Computed values

We ran PBEsol+DMFT on NiSe2 (P-3m1) (under biaxial strain of -1.2% in the (0001) plane) and found that its γ is 3.585 mJ/(mol K²). In the lab, unstrained NiSe2 (Pa-3) shows a Sommerfeld coefficient of 8.49 mJ/(mol K²) (by heat capacity).
We ran r²SCAN, harmonic, at constant volume on PbTi2O5 (Pmmn) and found that its harmonic heat capacity CV at 298 K (r2SCAN) is 153.6 J/(mol K).
When GeIrLaO (P4/nmm) is calculated with r²SCAN, the formation energy relative to the convex hull is 0.0 meV/atom, the cohesive energy (E_coh) is 6.44 eV/atom, the electronic density of states at the Fermi level N(EF) is 0.18 per eV per atom, the bare Sommerfeld coefficient is 1.68 mJ/(mol K²), the volumetric mass density is 9.43 g cm⁻³ and the SOC-corrected formation energy is -1.989 eV/atom.
When Ag6Ga2La (P4/mmm) is calculated with r²SCAN, the formation energy relative to the convex hull is 37 meV/atom, the cohesive energy (E_coh) is 3.22 eV/atom, the electronic density of states at the Fermi level N(EF) is 0.40 per eV per atom, the bare Sommerfeld coefficient is 8.37 mJ/(mol K²) and the volumetric mass density is 8.79 g cm⁻³.